Calculated properties

## tetragonal ZnSnO₂ [No. 99]
PBE+D3(BJ) results
remark: doubtful: the cell is unstable against strain in DFT
C11: 90.84 GPa
C12: 84.15 GPa
C13: 9.84 GPa
C33: 20.56 GPa
C44: -5.15 GPa

## rhombohedral Na₂Au₃Si [No. 166]
anisotropic Eliashberg theory in PBEsol results
Tc obtained by solving the anisotropic Eliashberg equations: 0.9 K

## K2SrZrF8 [I4/mmm]
r2SCAN results
E_form: -3.78 eV atom⁻¹

## K3Ni2Nb3O12 [P31m]
PBE+U results
highest spin moment of any atom: 1.780 μ_B

## Sn3(PO4)F3 [R3]
r2SCAN results
E_form: -2.17 eV atom⁻¹

## rhombohedral sodium hydroselenide [No. 160]
r²SCAN, averaged at 300 K results
direction-averaged hole mass: 1.15 mₑ

## monoclinic La₂CdMnO₆ [No. 14]
PBE results
theoretical electronic band gap: 1.85 eV

## tetragonal ScZr₃Cd₄ [No. 139]
r2SCAN results
volume per atom: 21.6 Å³ per atom

## tetragonal RuIrGeSi [No. 99]
MACE-MPA-0 (machine-learned potential) results
remark: without LO-TO splitting
highest-frequency Γ mode without LO–TO splitting: 351 cm⁻¹

## tetragonal Ba₃Sc₂O₅Cl₂ [No. 139]
r²SCAN0 results
theoretical Eg^dir: 6.50 eV
density: 5.01 g cm⁻³
decomposition energy ΔEd (compound minus competing phases): -15 meV/atom

## orthorhombic silver metasilicate [No. 63]
PBE results
hole eff. mass (directional harmonic avg.): 1.195 mₑ

## infinite-layer CaCuO₂, pressure: 20 GPa
r2SCAN results
remark: without LO-TO splitting
highest-frequency Γ mode without LO–TO splitting: 704 cm⁻¹
lab value: CaCuO2 (infinite-layer, P4/mmm): highest zone-centre phonon = 573 cm⁻¹ (film, 300 K, infrared reflectivity)

## layered LiRhO₂, -3% (0001) biaxial strain
PBE results
volume per atom: 9.6 Å³ per atom

## trigonal BeZnSeTe [No. 156]
PBEsol results
effective mass of electrons: 0.15 mₑ

## KPd3O5 [Cm]
HSE06+D3 results
magnetization M: 0.00 Bohr magnetons per atom

## CaSe [P63/mmc]
r2SCAN results
volume per atom: 32.0 Å³ per atom